Computed values

With HSE, we obtain for a random alloy of CuAl0.25In0.75Se2 (I-42d) a calculated band gap of 1.06 eV. As measured, CuAl0.25In0.75Se2 (alloy, I-42d) has a band gap of 1.2 eV (film, optical transmission).

Calculations on a (110) film of HfTi2Se (about 10 Å thick (on the ordered crystal's own axes), with Mo for the outermost Ti) with GGA-PBEsol yield a calculated band gap of 0.00 eV.

With HSE, we obtain for tetragonal red lead (-3.6% uniaxial strain parallel to [110]) a calculated band gap of 2.00 eV. In experiments on Pb3O4 (P42/mbc), the band gap is 2.1 eV (n-type).

With HSE, we obtain for tetragonal Au₂WS₄ (No. 121) (lattice fixed to that of Ag₂WS₄) a calculated band gap of 1.47 eV.

Calculations on monoclinic AgGaSeSO₈ (No. 12) (C2/m ordering, 100% unlike pairs) with HSE yield a calculated band gap of 3.63 eV.

Calculations on B2 rhodium aluminide (No. 221) with HISS yield a calculated band gap of 0.00 eV.

With HSE, we obtain for rhombohedral CsCrTe₂ (No. 160) ((0001) in-plane biaxial strain of +1%) a calculated band gap of 0.96 eV.

With HSE, we obtain for beta-tin selenide (No. 63) a calculated band gap of 0.48 eV. Experiment gives SnSe (α, Pnma) a band gap of 0.86 eV.

Calculations on rhombohedral LaAg₃Cl₆ (No. 148) with r2SCAN+rVV10 yield a calculated band gap of 3.50 eV.

Calculations on orthorhombic Nd₂Cu₂O₅ (No. 55) with HSE (remark: 4f levels left out) yield a calculated band gap of 3.21 eV.

With HSE, we obtain for FePd3Au2 (Cmmm) a calculated band gap of 0.00 eV.

Calculations on monoclinic Cu₂CaSnSe₃S (No. 8) with HSE yield a calculated band gap of 1.60 eV.

Calculations on tetragonal CaCo₂P₂ (No. 139) with GGA-PBEsol yield a calculated band gap of 0.00 eV.

Calculations on tetragonal Al₅PtNi₂ (No. 139) (lattice fixed to that of Fe₅PtNi₂) with HSE yield a calculated band gap of 0.00 eV.

Calculations on triclinic ReTcS₄ (No. 2) with r2SCAN+rVV10 yield a calculated band gap of 1.06 eV.

Calculations on triclinic Zr₁₅VO₃₂ (No. 1) with HSE yield a calculated band gap of 3.33 eV.

Calculations on orthorhombic Mg₂Zn₃S₄Se (No. 44) with r²SCAN yield a calculated band gap of 2.80 eV.

With PBE0, we obtain for triclinic C₃H₅N₉ (No. 2) a calculated band gap of 5.34 eV.

With HSE, we obtain for monoclinic Rb₃Ho₂TmO₆ (No. 12) (remark: 4f levels left out) a calculated band gap of 5.12 eV.

With HSE, we obtain for orthorhombic Rb₂VI₅Br (No. 42) a calculated band gap of 0.37 eV.

With HSE, we obtain for rhombohedral PbNiF₆ (No. 148) a calculated band gap of 3.13 eV.

With r2SCAN+rVV10, we obtain for Ga3Mo2Se7 (P-6) a calculated band gap of 1.43 eV.

With HSE, we obtain for KNa5Se3 (Cmcm) a calculated band gap of 2.86 eV.

Calculations on rhombohedral Ge₃Sn₆C (No. 160) (6 GPa) with HSE yield a calculated band gap of 0.00 eV.

Calculations on triclinic Sr₈Be₂GeSi₅B₄O₂₈ (No. 1) with G0W0 with spin-orbit coupling yield a calculated band gap of 7.93 eV.

Calculations on orthorhombic Cd₂SbPO₆ (No. 63) (lattice fixed to that of Mg₂SbPO₆) with GGA-PBEsol yield a calculated band gap of 2.74 eV.

Calculations on tetragonal NaAgZnSnS₄ (No. 82) ((100) in-plane biaxial strain of +2%) with HSE yield a calculated band gap of 2.03 eV.

With HSE, we obtain for triclinic Mg₇(HPO₄)₄(PO₄)₂ (No. 2) a calculated band gap of 7.23 eV.

With HSE06+D3(BJ), we obtain for ErSeI (Pmmn) (remark: not the ground state; doubtful) a calculated band gap of 2.84 eV.

With HSE, we obtain for orthorhombic BiO(IO₃) (bismuth oxyiodate) (No. 29) (based on the r²SCAN-rVV10 crystal structure) a calculated band gap of 3.54 eV. When BiO(IO3) (Pca21) is measured, the band gap is 3.0 eV (powder, UV-vis diffuse reflectance).

Calculations on monoclinic LuCoF₅ (No. 15) with PBEsol+DMFT yield a calculated band gap of 6.70 eV.

With GGA-PBEsol, we obtain for spinel trinickel tetrasulfide (12 GPa) a calculated band gap of 0.00 eV.